Zn<sub>10</sub>Pd<sub>2</sub>Mg [Fmmm] by r²SCAN → colour CIELAB (L*) 89, colour CIELAB (a*) 1, colour CIELAB (b*) 3, colour CIELAB (C*) 3
V<sub>2</sub>O<sub>5</sub> [P4/nmm] by r2SCAN+rVV10 → volume 12.5 Å³ per atom; vs lab value: V2O5 (Pmmn): volume = 12.91 Å³/atom (diffraction)
In<sub>4</sub>Ni<sub>2</sub>Y<sub>5</sub> [Pbam] by r²SCAN → shear modulus 39.4 GPa, Young's modulus 99.9 GPa, Poisson ratio 0.27, density 6.60 g/cm³, hydrostatic bulk modulus 71.0 GPa, universal anisotropy index 0.40
Co<sub>2</sub>YB<sub>2</sub> [I4/mmm] by r²SCAN → highest mode slope 3.6 cm-1/GPa, highest mode Gruneisen parameter 0.89, least Gruneisen parameter of modes from 50 cm-1 -0.17, bulk modulus 149 GPa
AgAuBr4 [C2/c] by r2SCAN+rVV10 → hole density of states mass 1.4 m_e, effective density of valence states at 300 K 4.3e+19 per cm³, distance to the next valence band 0.10 eV
WBi<sub>14</sub>O<sub>24</sub> [P1] by r2SCAN shifted to the HSE06 gap+SOC → refractive index at 589 nm (at 15° from b) 2.41, refractive index at 589 nm (at 4° from a) 2.42, refractive index at 589 nm (at 24° from c) 2.43
TmOI [P4/nmm], interstitial I, in the growth that favours it most by r2SCAN+rVV10 with HSE06 band edges (remark: further charges may be stable) → formation energy with Fermi level at valence band top (charge +1) 1.44 eV, formation energy with Fermi level at valence band top (charge 0) 4.27 eV, formation energy with Fermi level at valence band top (charge -1) 6.96 eV
USrTl<sub>2</sub>Br<sub>8</sub> [P-1] by r2SCAN+U → electron density of states mass 11 m_e, effective density of conduction states at 300 K 8.7e+20 per cm³, distance to the next conduction band of its spin 0.09 eV, distance to the conduction bottom of the other spin 0.96 eV, hole mass 6.0 m_e, hole density of states mass 7.1 m_e
ScAcO<sub>2</sub>S [P4mm] by r²SCAN → electron mass (in the ab plane) 3.0 m_e, electron mass (along c) 0.34 m_e
CoFeCm2O6 [P21/c] by r2SCAN+U → mean Bader charge (Co) 1.53 e, mean Bader charge (Fe) 1.88 e, mean Bader charge (Cm) 2.13 e, mean Bader charge (O) -1.28 e
Sr2Ca2Mg2As3P [Cm] by GGA-PBEsol → bulk modulus 45 GPa
WMnAg<sub>2</sub>O<sub>6</sub> [R3] by HSE → computed band gap 2.63 eV
NbFeRuGa [F-43m] by r²SCAN (remark: may be too low, without LO-TO splitting) → highest phonon frequency 280 cm-1
Cu<sub>3</sub>RhZr<sub>4</sub> [R-3m] by r²SCAN → resistivity times mean free path along worst axis 15.5 ×10⁻¹⁶ Ω m²
In<sub>4</sub>Ba [P-1] by r²SCAN → shear modulus 17.5 GPa, Young's modulus 45.5 GPa, Poisson ratio 0.30, density 6.62 g/cm³, hydrostatic bulk modulus 35.9 GPa
Ca<sub>2</sub>Sr [P4/nmm] by r²SCAN → states at the Fermi level 1.13 per eV per atom